According to r²SCAN, RbBO$_{2}$ (Fd$\bar{3}$m) has a density of 4.99 g/cm³, an energy above competing phases of 305 meV/atom and a cohesive energy of 5.29 eV/atom. At the r²SCAN level, Na$_{7}$InS$_{3}$ (I4/mmm) shows a formation energy of -1.05 eV per atom. At the GGA-PBEsol level, layered LiRhO$_{2}$ (R$\bar{3}$m) shows a lowest optical phonon at the zone centre (negative if imaginary) of 148.9 cm⁻¹. At the GGA-PBEsol level, CuAgBr$_{2}$ (P4/mmm) shows a volume of 20.8 Å³ per atom. At the r²SCAN level, EuIrAgH$_{6}$ (F$\bar{4}$3m) shows a volume of 10.4 Å³ per atom. At the PBE+D3(BJ) level, a two-dimensional crystal of ZrTe$_{2}$ (P$\bar{3}$m1) (3L) shows a cleavage energy of 0.60 J/m². According to r2SCAN+U, KFeO$_{2}$ (Pnma) has a largest atomic moment of 3.65 μB, a magnetisation of 0.00 T and a lead of parallel spins over the best other order of -360.8 meV per magnetic atom. In experiments on KFeO2 (Pbca), the ordered moment is 3.91 μB (for Fe, neutron powder diffraction). According to GGA-PBEsol, Pt$_{2}$GeSi (P4mm) has a bulk modulus of 183 GPa. According to r²SCAN, MgOsB$_{4}$ (Pbam) has a volume of 9.5 Å³ per atom. According to GGA-PBEsol, B2 RhIn has a volume of 16.2 Å³ per atom. In the lab, it shows a volume of 16.32 Å³/atom (diffraction). At the WC level, CuZnN (F$\bar{4}$3m) shows a formation energy of 0.48 eV per atom. According to HSE06, LiAgSe (F$\bar{4}$3m) has a computed least direct gap of 1.20 eV. At the r2SCAN+rVV10 level, LaThI$_{6}$ (I4/m) shows a density of 5.48 g/cm³ and a cohesive energy of 3.84 eV/atom. At the r²SCAN level, NbPtGe (Pnma) shows a root-mean-square Fermi velocity of 2.85 10⁵ m/s and a ratio of the highest to the lowest plasma frequency of 1.10. According to SevenNet-0 (machine-learned potential), delta-Al$_{3}$Ni$_{2}$ (+1% [0001] uniaxial strain) has an energy relative to the unstrained cell of 0.793 meV/atom and a uniaxial stress, positive in tension of 1.754 GPa. At the PBEsol+DMFT at 600 K with a fixed double counting level, Lu$_{5}$Mn$_{6}$C$_{9}$ (I$\bar{4}$3m) (double counting: fixed, kelvin: 600) shows a magnetic ions' share of the states at the poorer edge of the gap by DMFT, taken as 0 if there is no gap or a wide band sets it of 0.0 % and a mean lasting moment of the Mn atoms by DMFT of 0.3 μB. At the PBE+D3(BJ) level, a sheet of W2HfMoS4Se4 (Pm) (2 layers) shows a cleavage energy of 0.58 J/m². According to GW (G0W0 from PBE), zinc-blende AlP (F-43m) (+2% biaxial strain in the (001) plane, other dimensions held) has a computed band gap of 2.24 eV. Experiment gives unstrained AlP (F-43m) a band gap of 2.45 eV (300 K, indirect). According to r2SCAN+rVV10, B5PSe2S2 (P3m1) has an energy above competing phases of 50 meV/atom. At the r²SCAN level, LiAl(SO4)2 (P-4) (gap: HSE06, wavelength: 589, thickness: 500) shows a computed Kane energy of the transition across the least direct gap of 0.00 eV. At the GFN1-xTB (tight binding) level, zinc-blende SiGe (F-43m) (-2.4% biaxial strain in the (001) plane) shows a lowest optical phonon at the zone centre (negative if imaginary) of 345.6 cm⁻¹. At the PBE+D3(BJ) level, WMoS$_{4}$ (P$\bar{6}$m2) shows a computed band gap of 0.79 eV. Experimentally, WMoS4 (alloy, P63/mmc) has a band gap of 1.4 eV (photoluminescence at ambient conditions). According to MACE-MPA-0 (machine-learned potential), ZrTi$_{2}$HfN$_{4}$ (P4mm) has a volume of 10.9 Å³ per atom. At the r²SCAN level, Ti$_{2}$GeSi$_{3}$ (C222) shows a lattice constant a of 4.840 Å, a lattice constant b of 8.589 Å, a lattice constant c of 8.340 Å, a density of 4.840 g/cm³, a mean distance to the nearest neighbour of 2.553 Å and a shortest distance from Ti to its first shell of neighbours of 2.560 Å. At the LDA level, C15 NaAu$_{2}$ shows a lowest optical phonon at the zone centre (negative if imaginary) of 56.29 cm⁻¹. At the HSE06 level, Pb$_{2}$AlSbO$_{6}$ (R3m) shows a formation energy of -1.64 eV per atom. At the HSE06 level, CsAu(SeO$_{4}$)$_{2}$ (C2/m) shows a computed band gap of 3.19 eV. At the HSE06 level, HfOS (R$\bar{3}$m) shows a computed band gap of 3.40 eV. At the GW (G0W0 from LDA) level, zinc blende AlSb (+4.5% biaxial strain parallel to (001), zero out-of-plane strain) shows a computed band gap of 1.14 eV. In the lab, unstrained AlSb (F-43m) shows a band gap of 1.63 eV (300 K). At the r²SCAN level, Rh$_{2}$IrO$_{6}$ (P4$_{2}$/mnm) (remark: the magnetic order is undecided) shows a magnetic moment of 0.05 μB per atom. At the r²SCAN level, MgUB$_{2}$O$_{7}$ (Pbcm) shows an electronic permittivity of 3.02, a lowest optical vibration of 34 cm⁻¹, a highest vibration at Γ, with the longitudinal shift of 1518 cm⁻¹ and a polar coupling factor 1/ε∞ − 1/ε0 of 0.185. At the GGA-PBEsol level, ScAlN2 (P-4m2) (+1.5% biaxial strain in the (100) plane) shows a lattice constant c of 4.718 Å, a density of 3.305 g/cm³, a mean distance to the nearest neighbour of 1.977 Å, a shortest distance from Al to its first shell of neighbours of 1.935 Å, a longest distance from Al to its first shell of neighbours of 1.958 Å and a strain normal to the (100) plane of -0.981 %.